Calculations on a randomly mixed alloy of Cr0.25Si0.75Se2 [P21/c] with r2SCAN+rVV10 yield a mean nearest neighbour distances (Si–Se) of 2.29 Å and a mean nearest neighbour distances (Cr–Se) of 2.33 Å.
With DFT-PBEsol, we obtain for Y-124 (Y-124) a spin moment of Cu of 0.00 μB.
Calculations on strontium copper thorium selenide (SrCuThSe4) [P21/m] with r2SCAN+rVV10 yield a plasma frequency of 3.04 eV, a rms Fermi velocity of 10.6 ×10⁵ m/s, a resistivity times mean free path of 56.1 ×10⁻¹⁶ Ω m², a lowest plasma frequency of 0.08 eV, a highest plasma frequency of 5.27 eV and a resistivity times mean free path along best axis of 18.7 ×10⁻¹⁶ Ω m².
With r2SCAN+rVV10, we obtain for Ac2MgN2I2 [I4/mmm] a layer electron affinity of 2.94 eV, a layer thickness between outermost nuclei of 6.93 Å, a layer strain when freed of -0.3 %, a layer spacing in the crystal of 9.75 Å and a shortest contact between layers of 4.18 Å.
With DFT-r2SCAN, we obtain for Br-site Se in Rb2CdCl2Br2 [I4/mmm] (1 in 10) a net spin moment of the cell of 1 μB and a largest spin moment on one atom of 0.639 μB.
Calculations on a (211)-oriented surface of MnCd intermetallic [Pm-3m] with DFT-r2SCAN yield a surface energy of 1.16 J/m2.
Calculations on Ga2Al2N3P [Cmm2] with DFT-r2SCAN yield a lowest optical phonon at the zone centre (negative if imaginary) of 154.9 cm⁻¹.
With DFT-HSE06, we obtain for Na2MgSiO4 [Pc] a calculated least direct gap of 5.75 eV and a calculated band gap with spin-orbit coupling of 5.64 eV.
Calculations on hafnium ruthenium silicide (HfRu2Si2) [I4/mmm] with DFT-r2SCAN yield a resistivity times mean free path, ρλ (along c) of 10.07 10⁻¹⁶ Ω m².
With r2SCAN with HSE06 band edges, we obtain for a H interstitial defect in barium indium gallium fluoride (BaInGaF6) [P3m1] (in the growth that favours it most) a formation energy with Fermi level at valence band top (charge +1) of 0.01 eV, a formation energy with Fermi level at valence band top (charge 0) of 3.12 eV and a formation energy with Fermi level at valence band top (charge -1) of 4.48 eV.
Calculations on CoPt4Ni3 intermetallic [I4/mmm] (at 3 GPa) with optPBE-vdW yield a net magnetic moment of 0.65 μB/atom.
Calculations on Au3InSn intermetallic [Pmmn] with DFT-r2SCAN yield a unscreened plasma energy of free electrons of 6.36 eV, a least unscreened plasma energy over polarisations of 5.97 eV, a lowest plasmon of 9.83 eV, a plasmonic quality −ε1/ε2 at 633 nm of 1.2, a sunlight absorbed by an opaque piece of 22 % and a daylight through a 10 nm film of 23 %.
With r2SCAN+U+rVV10 shifted to the HSE06 gap, we obtain for C4H12N2O10P2V2 [P21/c] a refractive index at 589 nm (nearly perpendicular to the ab plane) of 1.68, a refractive index at 589 nm (along b) of 1.70 and a refractive index at 589 nm (at 9° from a) of 1.79.
With HSE06 + spin-orbit coupling, we obtain for electrons in the conduction band of CsGa3 intermetallic [I-4m2] a Seebeck coefficient at 600 K (doping 1e+18 per cm³) of -99 μV/K, a Seebeck coefficient at 600 K (doping 1e+19 per cm³) of -334 μV/K, a Seebeck coefficient at 600 K (doping 1e+20 per cm³) of -175 μV/K and a Seebeck coefficient at 600 K (doping 1e+21 per cm³) of -66 μV/K.
Calculations on a (0001)-oriented surface of zirconium silver mercury antimonide (Zr15Ag2Hg2Sb) [R-3m] with r2SCAN+rVV10 yield a surface energy of 1.82 J/m2.
With HSE06 + spin-orbit coupling, we obtain for holes in rutile TiO2 [P42/mnm] a Seebeck coefficient at 600 K (doping 1e+18 per cm³) of 677 μV/K, a Seebeck coefficient at 600 K (doping 1e+19 per cm³) of 479 μV/K, a Seebeck coefficient at 600 K (doping 1e+20 per cm³) of 282 μV/K and a Seebeck coefficient at 600 K (doping 1e+21 per cm³) of 106 μV/K.
Calculations on Ti4FeRu3 intermetallic [Pmmm] with DFT-r2SCAN yield a resistivity times mean free path along worst axis of 30.9 ×10⁻¹⁶ Ω m².
With DFT-HSE06, we obtain for potassium gold arsenide (KAu2As) [I-42d] (remark: doubtful) a volume of 33.5 Å³/atom.
Calculations on A15 V3Sn [Pm-3n] (-1.5% uniaxial strain along [110]) with GAM yield a lowest optical phonon at the zone centre (negative if imaginary) of 106.3 cm⁻¹.
With r2SCAN+rVV10 with HSE06 band edges, we obtain for W-site Re in 2H-tungsten(IV) selenide a transition level above valence band (+1/0) of 1.07 eV, a transition level below conduction band (+1/0) of 0.43 eV, a transition level above valence band (0/-1) of 1.39 eV and a transition level below conduction band (0/-1) of 0.11 eV.
Calculations on Ni5PdB2 [Immm] with DFT-r2SCAN yield a shear modulus of 74.1 GPa, a Young's modulus of 200 GPa, a Poisson ratio of 0.35, a density of 8.62 g/cm³, a hydrostatic bulk modulus of 215 GPa and a universal anisotropy index of 1.2.
Calculations on BaAgAl [C2/m] with DFT-r2SCAN yield an interband ε2 (0.5 eV) of 41, an interband ε2 (0.75 eV) of 28, an interband ε2 (1 eV) of 28, an interband ε2 (1.25 eV) of 23, an interband ε2 (1.5 eV) of 16 and an interband ε2 (2 eV) of 15.
Calculations on RePt intermetallic [R-3m] with DFT-r2SCAN yield a formation energy of 0.00 eV/atom.
Calculations on cobalt gallium germanide (Co2GaGe) [P4/mmm] with DFT-r2SCAN yield a Curie temperature of 338 K, a mean field temperature of 437 K, a Curie Weiss temperature of 437 K and a magnon bandwidth of 602 meV.
Calculations on γ-GaSe [R3m] with evGW0 from r2SCAN yield a least direct gap by evGW0 of 2.33 eV. Experimentally, it has a band gap of 2.1 eV (Photoluminescence).
Calculations on barium calcium cobalt fluoride (BaCa2CoF8) [P2/m] with r2SCAN+U yield an energy above hull of 102 meV/atom and a density of 4.16 g/cm³.
Calculations on Ca3InSb2N [Immm] with r2SCAN+rVV10 yield a volume of 24.5 Å³/atom.
Calculations on B-site Be in Al7BN8 [Cm] with DFT-HSE06 (remark: further charges may be stable) yield a transition level above valence band (0/-1) of 0.77 eV and a transition level below conduction band (0/-1) of 4.29 eV.
With DFT-r2SCAN, we obtain for SrAu12Al6 intermetallic [R-3m] a states at the Fermi level of 0.27 per eV per atom.
Calculations on cesium cadmium phosphide (CsCd4P3) [P4/mmm] with r2SCAN+rVV10 shifted to the HSE06 gap yield a calculated onset above band gap of 0.24 eV, an onset of direct absorption at 10 per μm of 2.24 eV, a direct absorption at 589 nm of 7.2 per μm and an efficiency of an ideal solar cell 0.5 μm thick by direct absorption of 26.5 %.
With DFT-r2SCAN, we obtain for Pb8O3(B2O5)(BO3)2 [Aea2] an energy above hull of 0.0 meV/atom, a cohesive energy of 5.16 eV/atom, a density of 7.52 g/cm³ and a formation energy with spin-orbit coupling of -1.725 eV/atom.
Calculations on TaAu intermetallic [P4/mmm] with DFT-r2SCAN yield a formation energy of -0.04 eV/atom.